{"compound": "layered LiCoO2", "space_group": "R-3m", "method": "PBEsol, harmonic", "ratio of upper to lower edge frequency of the lowest phonon band gap (PBEsol, 1 if no gap)": 1, "harmonic ZPVE at the GGA-PBEsol level [meV/atom]": 76.3, "PBEsol vibrational entropy S_vib at 298 K [J/(mol K)]": 54.0, "isochoric heat capacity at T = 298 K from harmonic lattice dynamics (DFT-PBEsol) [J/(mol K)]": 72.0, "experiment": "standard entropy = 52.44 J/(mol K) (298.15 K, adiabatic calorimetry), heat capacity = 71.56 J/(mol K) (298.15 K, adiabatic calorimetry)"}